Fm-3m PbSe(100) on P4/nbm BaAl2Te4(100)
functional: r2SCAN+rVV10
work of separation: 0.24 J/m²
shortest distance across: 3.41 Å
interface dipole: -0.04 eV

Mg2IrZn6 (P42/mnm)
functional: r2SCAN meta-GGA
interband ε2 (0.5 eV): 103
interband ε2 (0.75 eV): 59
interband ε2 (1 eV): 39
interband ε2 (1.25 eV): 38
interband ε2 (1.5 eV): 34
interband ε2 (2 eV): 21

R-3m Bi2Te3(0001) on P4/nmm SnO(001)
functional: r2SCAN+rVV10
work of separation: 0.27 J/m²
shortest distance across: 3.89 Å

tetragonal CBrN (#129), external pressure of 1.5 GPa
functional: vdW-DF3-opt1
remark: without LO-TO splitting
highest zone-center phonon frequency: 2207 cm-1
lab value: CBrN (Pmmn) at ambient pressure: highest zone-centre phonon = 2190 cm⁻¹ (polycrystal, 78 K, Raman)

triclinic CoNi4MgO8 (#2)
functional: r2SCAN+U
site moments (Co): -1.03 μB

Y5SnTe4 (I4/m)
functional: r2SCAN+rVV10
electrons per atom (filled shells, Y 4d): 2.2
band centre from the Fermi level (filled shells, Y 4d): -3.26 eV
electrons per atom (filled shells, Sn 5s): 1.3
band centre from the Fermi level (filled shells, Sn 5s): -7.87 eV
electrons per atom (filled shells, Sn 5p): 3.3
band centre from the Fermi level (filled shells, Sn 5p): -2.15 eV

monoclinic AgNaFr2S2 (#12)
functional: TASK
hole mass (harmonic mean over directions): 1.548 m_e

monoclinic K2Hf3O8 (#11), (100) slab
functional: r2SCAN meta-GGA
remark: may be polar
surface energy: 1.1 J/m2

Si19Te8 (R3c)
functional: r2SCAN shifted to the HSE06 gap
calculated onset above band gap: 0.33 eV
onset of direct absorption at 10 per μm: 1.91 eV
direct absorption at 589 nm: 27 per μm
efficiency of an ideal solar cell 0.5 μm thick by direct absorption: 23.0 %

orthorhombic AlZn2La (#38)
functional: r2SCAN meta-GGA
field gradient Vzz (Al): -0.93 ×10²¹ V/m²
field gradient's asymmetry (Al): 0.53
quadrupole coupling size (Al): 3.30 MHz
highest NQR line (Al): 0.943 MHz

Ca2Zn2Bi3 (C2/m), (10-1) surface, ending in Zn over CaBi2
functional: r2SCAN+rVV10
surface energy: 0.6 J/m2

Ruddlesden-Popper HfSr2O4 (#139), oxygen vacancy (V_O), Wyckoff 4e, x = 0, y = 0, z = 0.16
functional: r2SCAN with HSE06 band edges
remark: further charges may be stable; The perfect crystal gains by a distortion that a defect or a carrier set off in another calculation, so it is probably unstable at 0 K, and these numbers are for the undistorted form
emission width at 300 K (hole capture at charge +1): 0.60 eV

Sr2PtAmO6 (P21/c)
functional: HSE06 hybrid DFT
calculated least direct gap: 2.04 eV

Sr(NO3)2 (Pa-3), on the r2SCAN+D4 structure
functional: r2SCAN meta-GGA
remark: of the electrons alone, at long wavelengths
refractive index: 1.58
birefringence: 0.000
lab value: refractive index = 1.5878 (cubic, at 589 nm)

monoclinic TmRbP4O12 (#14), interstitial hydrogen atom (H_i), defect formation energy minimized over growth conditions
functional: r2SCAN with HSE06 band edges
formation energy with Fermi level at valence band top (charge +1): -2.43 eV
formation energy with Fermi level at valence band top (charge -1): 6.27 eV

Ce3Cd2As6 (P-1)
functional: r2SCAN meta-GGA
nearest neighbours (Cd–As): 2.63 Å
nearest neighbours (As–As): 2.66 Å
nearest neighbours (Ce–As): 3.05 Å

orthorhombic Ta5Si4 (#62)
functional: r2SCAN meta-GGA
shear modulus: 92.5 GPa
Young's modulus: 243 GPa

tetragonal Sc5SbTe4 (#87)
functional: r2SCAN+rVV10
states at the Fermi level: 0.68 per eV per atom

rhombohedral La2SF4 (#166)
functional: r2SCAN meta-GGA
volume: 16 Å³/atom

orthorhombic GaTaHf (#69)
functional: MACE-MPA-0 (machine-learned potential)
lowest optical phonon at the zone centre (negative if imaginary): 55.53 cm⁻¹

Y2HfAs3 (P-3m1), on the lattice of Y2HfP3
functional: DFT (PBEsol)
resistivity from phonons at 300 K (in the basal plane): 17.25 μΩ cm
resistivity from phonons at 300 K (along c): 26.09 μΩ cm
electron-phonon coupling constant λ: 0.242
electrons' mean free path at 300 K: 11.16 nm

TiRh8 (I4/mmm)
functional: r2SCAN meta-GGA
shear modulus: 142 GPa
Young's modulus: 361 GPa

amorphous Ga2Si2O7 on monolayer WSe2
functional: dielectric-dependent PBE0
remark: a learned potential made the glass; this method failed its lab check
calculated insulator gap: 6.837 eV

rhombohedral Al4Pd2IrSr (#166)
functional: r2SCAN meta-GGA
states at the Fermi level per eV per atom of its element (Sr 4d): 0.60
states at the Fermi level per eV per atom of its element (Ir 5d): 0.58
states at the Fermi level per eV per atom of its element (Pd 4d): 0.24
states at the Fermi level per eV per atom of its element (Al 3p): 0.36